PtSc2Si (space group Amm2) / DFT (r2SCAN) / cell volume per atom 18.6 Å^3/atom
CdYNaO3 (space group C2/m) / r2SCAN+rVV10 / density 5.70 g/cm^3 / decomposition energy (negative if stable) 16 meV/atom / cohesion energy 5.05 eV per atom
ZrAg2Sr2S5 (space group C2/m) / DFT (r2SCAN) / r2SCAN electronic dielectric constant 7.13
Re4Se3S5 (space group P1) / r2SCAN with spin-orbit coupling / valence-band-edge valley splitting calculated with r²SCAN 36 meV
Pb3Na (space group Pm-3m) / DFT-PBEsol / bulk modulus B0 39 GPa
CdSc3O (space group Pm-3m) / DFT (r2SCAN) / net magnetization 0.00 μB/atom
zinc-blende CdSe (space group F-43m), -0.8% biaxial strain in the (001) plane / Stillinger-Weber (force field) / cell volume per atom 27.4 Å^3/atom; vs measured: unstrained CdSe (P63mc): volume 28.05 Å³/atom (diffraction)
WSe2:As (N_As = 10^18 cm⁻³, T_growth = 600 °C, anion share = 0.5) / VASP (PBEsol) (remark: an upper limit) / decimal logarithm of the compensation charge density in cm⁻³ 12
Mg3Ni4O8 (space group R-3m) / DFT (r2SCAN) / FM stabilisation energy against the most favourable competing order -7 meV per magnetic atom
RbMo2Br7 (space group C2) / r2SCAN+rVV10 / net magnetization 0.00 μB/atom
BiBO3 (space group R3m) / r2SCAN, at 0 K, by one route / Ps 18.6 μC/cm2
CuLi2P (space group P6_3/mmc) / DFT (LDA) / cell volume per atom 12.5 Å^3/atom; vs measured: volume 13.67 Å³/atom (150 K, diffraction)
GaOI (space group Pca21) / DFT (r2SCAN) / r2SCAN mean in-plane electron effective mass me* 0.33 m_0
CuTl2O4 (space group Cmce), double counting: following, kelvin: 600 / PBEsol+DMFT at 600 K, paramagnetic / DMFT bandgap Eg in the PM phase 0.0 eV / largest persistent on-site moment along one axis in the paramagnetic DMFT solution 0.8 Bohr magnetons / largest single-axis instantaneous local moment from dynamical mean-field theory 0.94 Bohr magnetons
GaAgPtRu (space group F-43m) / DFT-PBEsol / density of states N(E) averaged over approximately EF ± 0.2 eV 0.931 states/eV per atom / Fermi-surface average of vF 3.357 10⁵ m/s / GH 47.25 GPa / Hill-averaged Young's modulus 131.8 GPa / C11 238.1 GPa / C12 192.4 GPa
BeHgS2 (space group R3m) / DFT-PBEsol (remark: doubtful) / εs 14.1